First-principles data

Q: What does r2SCAN give for Ba₄Sb₆O₁₉ in I23?
A: The phonon entropy at 50 K is 46 J/(mol K), the phonon entropy at 100 K is 157 J/(mol K), the phonon entropy at 200 K is 386 J/(mol K), the phonon entropy at 298 K is 583 J/(mol K), the phonon entropy at 600 K is 1015 J/(mol K) and the phonon entropy at 1000 K is 1366 J/(mol K).

Q: What does r2SCAN give for Tb₃ReO₇ in Amm2?
A: The phonon entropy at 50 K is 21 J/(mol K), the phonon entropy at 100 K is 70 J/(mol K), the phonon entropy at 200 K is 166 J/(mol K), the phonon entropy at 298 K is 245 J/(mol K), the phonon entropy at 600 K is 414 J/(mol K) and the phonon entropy at 1000 K is 548 J/(mol K).

Q: What does r2SCAN+rVV10 give for C3H5LiO2 in P21/c?
A: The phonon entropy at 50 K is 14 J/(mol K), the phonon entropy at 100 K is 41 J/(mol K), the phonon entropy at 200 K is 87 J/(mol K), the phonon entropy at 298 K is 126 J/(mol K), the phonon entropy at 600 K is 226 J/(mol K) and the phonon entropy at 1000 K is 324 J/(mol K).

Q: What does r2SCAN give for Sr2Te3O8 in C2/c?
A: The phonon entropy at 50 K is 57 J/(mol K), the phonon entropy at 100 K is 133 J/(mol K), the phonon entropy at 200 K is 259 J/(mol K), the phonon entropy at 298 K is 355 J/(mol K), the phonon entropy at 600 K is 554 J/(mol K) and the phonon entropy at 1000 K is 712 J/(mol K).

Task: estimate the r2SCAN result for NaBaIrH₆ in F4̄3m.
Answer: phonon entropy at 50 K 25.2 J/(mol K), phonon entropy at 100 K 63.0 J/(mol K), phonon entropy at 200 K 116.1 J/(mol K), phonon entropy at 298 K 156.6 J/(mol K), phonon entropy at 600 K 252.9 J/(mol K) and phonon entropy at 1000 K 344.7 J/(mol K)

Q: What does r2SCAN give for CdGaON in Pca2₁?
A: The phonon entropy at 50 K is 8.8 J/(mol K), the phonon entropy at 100 K is 26.8 J/(mol K), the phonon entropy at 200 K is 61.2 J/(mol K), the phonon entropy at 298 K is 89.6 J/(mol K), the phonon entropy at 600 K is 150.0 J/(mol K) and the phonon entropy at 1000 K is 198.8 J/(mol K).

Task: estimate the r2SCAN+rVV10 result for CdZn₄Te₄Se in Imm2.
Answer: phonon entropy at 50 K 71 J/(mol K), phonon entropy at 100 K 172 J/(mol K), phonon entropy at 200 K 318 J/(mol K), phonon entropy at 298 K 413 J/(mol K), phonon entropy at 600 K 583 J/(mol K) and phonon entropy at 1000 K 710 J/(mol K)

Task: estimate the r2SCAN result for LiCoC₄O₄ in P4̄3m.
Answer: phonon entropy at 50 K 57 J/(mol K), phonon entropy at 100 K 111 J/(mol K), phonon entropy at 200 K 189 J/(mol K), phonon entropy at 298 K 250 J/(mol K), phonon entropy at 600 K 383 J/(mol K) and phonon entropy at 1000 K 495 J/(mol K)

Q: What does r2SCAN give for SrNi₂P₄ in Fddd?
A: The phonon entropy at 50 K is 13.3 J/(mol K), the phonon entropy at 100 K is 49.7 J/(mol K), the phonon entropy at 200 K is 123.9 J/(mol K), the phonon entropy at 298 K is 181.3 J/(mol K), the phonon entropy at 600 K is 295.4 J/(mol K) and the phonon entropy at 1000 K is 382.2 J/(mol K).

Q: What does r2SCAN give for Na₃Ca₂TaO₆ in Fddd?
A: The phonon entropy at 50 K is 11 J/(mol K), the phonon entropy at 100 K is 52 J/(mol K), the phonon entropy at 200 K is 155 J/(mol K), the phonon entropy at 298 K is 244 J/(mol K), the phonon entropy at 600 K is 430 J/(mol K) and the phonon entropy at 1000 K is 577 J/(mol K).

Experimentally, Ho2O3 (Ia-3) has a standard entropy of 158.2 J/(mol K) (298.15 K, evaluated compilation).
Task: estimate the r2SCAN result for bixbyite Ho₂O₃.
Answer: phonon entropy at 50 K 8.0 J/(mol K), phonon entropy at 100 K 29.0 J/(mol K), phonon entropy at 200 K 73.0 J/(mol K), phonon entropy at 298 K 110.0 J/(mol K), phonon entropy at 600 K 187.5 J/(mol K) and phonon entropy at 1000 K 249.0 J/(mol K)

Q: What does r2SCAN give for CaTaAsO6 in P-31c?
A: The phonon entropy at 50 K is 12.6 J/(mol K), the phonon entropy at 100 K is 40.5 J/(mol K), the phonon entropy at 200 K is 103.5 J/(mol K), the phonon entropy at 298 K is 161.1 J/(mol K), the phonon entropy at 600 K is 292.5 J/(mol K) and the phonon entropy at 1000 K is 400.5 J/(mol K).

Q: What does r2SCAN+rVV10 give for Sn₂SeS₃ in Cm?
A: The phonon entropy at 50 K is 21.6 J/(mol K), the phonon entropy at 100 K is 62.4 J/(mol K), the phonon entropy at 200 K is 136.2 J/(mol K), the phonon entropy at 298 K is 189.0 J/(mol K), the phonon entropy at 600 K is 288.6 J/(mol K) and the phonon entropy at 1000 K is 364.2 J/(mol K).

Task: estimate the r2SCAN result for Mg3ZnS4 in P-43m.
Answer: phonon entropy at 50 K 16.8 J/(mol K), phonon entropy at 100 K 58.4 J/(mol K), phonon entropy at 200 K 143.2 J/(mol K), phonon entropy at 298 K 209.6 J/(mol K), phonon entropy at 600 K 339.2 J/(mol K) and phonon entropy at 1000 K 439.2 J/(mol K)

Q: What does r2SCAN give for GaPO₃S in P1?
A: The phonon entropy at 50 K is 12.0 J/(mol K), the phonon entropy at 100 K is 34.8 J/(mol K), the phonon entropy at 200 K is 79.2 J/(mol K), the phonon entropy at 298 K is 116.4 J/(mol K), the phonon entropy at 600 K is 199.8 J/(mol K) and the phonon entropy at 1000 K is 270.0 J/(mol K).

Task: estimate the r2SCAN+rVV10 result for Rb₂Te₂ in P6̄2m.
Answer: phonon entropy at 50 K 58.8 J/(mol K), phonon entropy at 100 K 115.6 J/(mol K), phonon entropy at 200 K 180.8 J/(mol K), phonon entropy at 298 K 220.0 J/(mol K), phonon entropy at 600 K 289.2 J/(mol K) and phonon entropy at 1000 K 340.0 J/(mol K)

Q: What does r2SCAN give for Ba₂GeO₄ in Pnma?
A: The phonon entropy at 50 K is 25.9 J/(mol K), the phonon entropy at 100 K is 68.6 J/(mol K), the phonon entropy at 200 K is 138.6 J/(mol K), the phonon entropy at 298 K is 191.8 J/(mol K), the phonon entropy at 600 K is 300.3 J/(mol K) and the phonon entropy at 1000 K is 386.4 J/(mol K).

Q: What does r2SCAN give for WFe2 in P63/mmc?
A: The phonon entropy at 50 K is 6.0 J/(mol K), the phonon entropy at 100 K is 24.6 J/(mol K), the phonon entropy at 200 K is 60.3 J/(mol K), the phonon entropy at 298 K is 86.1 J/(mol K), the phonon entropy at 600 K is 135.9 J/(mol K) and the phonon entropy at 1000 K is 173.4 J/(mol K).

Q: What does r2SCAN give for CuMg₄O₅ in C2/m?
A: The phonon entropy at 50 K is 3 J/(mol K), the phonon entropy at 100 K is 21 J/(mol K), the phonon entropy at 200 K is 88 J/(mol K), the phonon entropy at 298 K is 154 J/(mol K), the phonon entropy at 600 K is 304 J/(mol K) and the phonon entropy at 1000 K is 426 J/(mol K).

Q: What does r2SCAN give for CuMgCr4Se8 in F-43m?
A: The phonon entropy at 50 K is 43 J/(mol K), the phonon entropy at 100 K is 147 J/(mol K), the phonon entropy at 200 K is 329 J/(mol K), the phonon entropy at 298 K is 455 J/(mol K), the phonon entropy at 600 K is 690 J/(mol K) and the phonon entropy at 1000 K is 867 J/(mol K).

Task: estimate the r2SCAN+rVV10 result for BiO(IO₃) in Pca2₁.
Answer: phonon entropy at 50 K 18.0 J/(mol K), phonon entropy at 100 K 50.4 J/(mol K), phonon entropy at 200 K 108.0 J/(mol K), phonon entropy at 298 K 153.0 J/(mol K), phonon entropy at 600 K 245.4 J/(mol K) and phonon entropy at 1000 K 318.6 J/(mol K)

When Sc2O3 (Ia-3) is measured, the standard entropy is 77 J/(mol K) (298 K).
Q: What does r2SCAN give for Gd2S3-type Sc2O3 in Pnma?
A: The phonon entropy at 50 K is 2.5 J/(mol K), the phonon entropy at 100 K is 14.5 J/(mol K), the phonon entropy at 200 K is 50.0 J/(mol K), the phonon entropy at 298 K is 83.5 J/(mol K), the phonon entropy at 600 K is 158.5 J/(mol K) and the phonon entropy at 1000 K is 219.5 J/(mol K).

Q: What does r2SCAN give for HfGeO₄ in I4₁/amd?
A: The phonon entropy at 50 K is 5.4 J/(mol K), the phonon entropy at 100 K is 24.6 J/(mol K), the phonon entropy at 200 K is 70.2 J/(mol K), the phonon entropy at 298 K is 109.2 J/(mol K), the phonon entropy at 600 K is 195.6 J/(mol K) and the phonon entropy at 1000 K is 267.6 J/(mol K).

Q: What does r2SCAN+U give for NaVF₄ in P2₁/c?
A: The phonon entropy at 50 K is 10.8 J/(mol K), the phonon entropy at 100 K is 39.0 J/(mol K), the phonon entropy at 200 K is 97.2 J/(mol K), the phonon entropy at 298 K is 143.4 J/(mol K), the phonon entropy at 600 K is 238.2 J/(mol K) and the phonon entropy at 1000 K is 312.6 J/(mol K).